Computed values

formula & space group & case & method & remark & result & experiment \\
\hline
a-Sn$_{0.43}$Ga$_{0.36}$In$_{0.21}$O$_{1.715}$ & - & - & r²SCAN+rVV10 & a learned potential made the glass; this method failed its lab check; its conductivities tend to be low & Allen-Feldman thermal conductivity at 300 K 0.814 W/(m K); thermal diffusivity at 300 K 0.327 mm²/s & - \\
Rb$_2$MgBr$_3$Cl & Immm, no. 71 & - & r²SCAN+rVV10 & - & electron density of states mass 0.36 m_e; effective density of conduction states at 300 K 5.5e+18 per cm³; distance to the next conduction band 0.87 eV; hole mass 3.9 m_e; hole density of states mass 7.1 m_e; effective density of valence states at 300 K 4.8e+20 per cm³ & - \\
Sr$_2$Ca$_2$Sb$_2$O & I4/mmm, no. 139 & - & r²SCAN & - & shear modulus 35 GPa; Young's modulus 85 GPa & - \\
Sc2Ti2Sn2O & I4/mmm & - & r²SCAN & - & states at the Fermi level per eV per atom of its element (Sc 3d) 0.86; states at the Fermi level per eV per atom of its element (Ti 3d) 0.72; states at the Fermi level per eV per atom of its element (Sn 5s) 0.007; states at the Fermi level per eV per atom of its element (Sn 5p) 0.23; states at the Fermi level per eV per atom of its element (O 2p) 0.063 & - \\
HgZn$_3$Te$_4$ & Cm, no. 8 & - & WC & - & volume 29.4 Å³/atom & - \\
Hf$_3$VC$_4$ & Pm$\bar{3}$m, no. 221 & neutral vanadium-site vacancy, calculated in a cell of 32 atoms & PBEsol & - & density of states within about 0.4 eV of the Fermi level 0.279 states/eV per atom & - \\
Ir8Te5S7 & P1 & +2.4% biaxial strain in the (001) plane, other dimensions held & r²SCAN & - & mean distance to the nearest neighbour 2.467 Å; shortest distance from Te to its first shell of neighbours 2.549 Å; longest distance from Te to its first shell of neighbours 2.660 Å & - \\
Cs$_2$Cr$_4$O$_{13}$ & P2$_1$/c, no. 14 & - & r²SCAN & - & energy of formation -1.89 eV/atom & - \\
GdCo$_3$B$_2$ & P6/mmm, no. 191 & - & r²SCAN & - & electrons per atom (filled shells, Gd 5d) 2.3; band centre from the Fermi level (filled shells, Gd 5d) -2.93 eV; electrons per atom (filled shells, Gd 4f) 7.1; band centre from the Fermi level (filled shells, Gd 4f) -4.37 eV; electrons per atom (filled shells, Co 3d) 7.8; band centre from the Fermi level (filled shells, Co 3d) -2.12 eV & - \\
UCa2K3Se6 & C2/m & - & HSE06 & - & computed band gap 2.44 eV & - \\
MoSe2 & P21/m & - & rev-vdW-DF2 & - & energy of formation -0.56 eV/atom & MoSe2 (P63/mmc): formation enthalpy = -234.4 kJ/mol (298 K, fluorine combustion calorimetry) \\
TiCoSn & F$\bar{4}$3m, no. 216 & - & r²SCAN & - & volume 17.4 Å³/atom & volume = 18.08 Å³/atom (diffraction) \\
quartz (silicon dioxide) & P3$_2$21, no. 154 & Ga atom occupying a Si lattice site neighboring a B atom occupying a Si lattice site & HSE06 & the host may rearrange around B_Si–Ga_Si(0) & transition level above valence band (0/-1) 1.97 eV; transition level below conduction band (0/-1) 5.82 eV & - \\
magnesium hexafluorostannate & Fm$\bar{3}$m, no. 225 & - & LDA & - & mean electron mass 0.61 m_e & - \\
TaNb$_2$ZrS$_8$ & P$\bar{6}$m2, no. 187 & - & r²SCAN+D3(BJ) & - & volume 20.2 Å³/atom & - \\
YHfIr$_2$Al & I$\bar{4}$m2, no. 119 & lattice parameters set to YTiIr$_2$Al values & r²SCAN & without LO-TO splitting & top optical phonon 363 cm-1 & - \\
Ni$_4$Cu$_5$ & I4/mmm, no. 139 & - & r²SCAN & - & volume 11.0 Å³/atom & - \\
La$_2$Ag$_2$O$_5$ & C2/m, no. 12 & neutral O-site vacancy, under O-rich conditions, 4i site with fractional coordinates 0.41, 0, 0.62 & r²SCAN & - & unrelaxed formation energy 2.10 eV; change of net moment 0.0 μB & - \\
CoRh$_3$O$_6$ & C2/m, no. 12 & - & r²SCAN+U & - & volume 11.5 Å³/atom & - \\
Y$_6$CoIn$_2$ & Fm$\bar{3}$m, no. 225 & - & r²SCAN & - & mean Bader charge (Y) 1.17 e; mean Bader charge (Co) -2.37 e; mean Bader charge (In) -2.22 e & - \\
ScVO$_2$(SeO$_3$)$_2$ & P2$_1$/c, no. 14 & antisite vanadium on the Sc sublattice, growth conditions giving the lowest defect formation energy & r²SCAN with HSE06 band edges & - & formation energy with Fermi level in mid gap 1.05 eV & - \\
BaS3 & Aea2 & +2.4% uniaxial strain along [010], other dimensions held & OFR2 & - & computed smallest direct gap 1.222 eV & BaS3 (P-421m): optical gap = 2.6 eV (give or take 0.1, at room temperature, from a Tauc plot of transmittance, on a polycrystalline film) \\
MgAg2Zn10 & Fmmm & - & r²SCAN & - & width of hyperbolic range 0.00 eV; mean interband ε2 from 800 to 2500 nm 77 & - \\
PtCoNi & P3m1 & - & r²SCAN & - & lattice constant a 2.630 Å; lattice constant c 12.60 Å; density 13.76 g/cm³; mean distance to the nearest neighbour 2.501 Å & - \\
Nb$_5$Si$_3$B & P6$_3$/mcm, no. 193 & - & r²SCAN & - & elastic constant (C11) 409 GPa; elastic constant (C12) 125 GPa; elastic constant (C13) 121 GPa; elastic constant (C33) 366 GPa; elastic constant (C44) 134 GPa & - \\
KCuThS3 & Cmcm & electrons & r²SCAN + SOC & - & highest power factor over relaxation time (300 K) 4.5 ×10¹⁰ W/(m K² s); highest power factor over relaxation time (600 K) 11 ×10¹⁰ W/(m K² s); highest power factor over relaxation time (900 K) 17 ×10¹⁰ W/(m K² s) & - \\
Hf$_3$S$_4$Te$_2$ & C2/m, no. 12 & under biaxial strain of -2% in the (100) plane & mBEEF & - & density of states within about 0.2 eV of the Fermi level 0.136 states/eV per atom & - \\
Hf$_3$Ni & P4/mmm, no. 123 & - & MACE-MPA-0 (machine-learned potential) & - & lowest optical phonon at the zone centre (negative if imaginary) 73.64 cm⁻¹ & - \\
La3Al5O12 & Ia-3d & - & r²SCAN & - & shear modulus 94.7 GPa; Young's modulus 240 GPa; Poisson ratio 0.27; density 5.18 g/cm³; hydrostatic bulk modulus 172 GPa; universal anisotropy index 0.01 & - \\
MgZnO$_2$ & Pm, no. 6 & - & rigid-ion Morse (force field) & - & volume 11.8 Å³/atom & - \\
W$_2$AgRh & Pmm2, no. 25 & - & HSE06 & - & lowest optical phonon at the zone centre (negative if imaginary) 67.15 cm⁻¹ & - \\
C11H11ClFeSi & Cc & - & HSE06 & - & computed least direct gap 5.03 eV; computed band gap with spin-orbit coupling 5.01 eV & - \\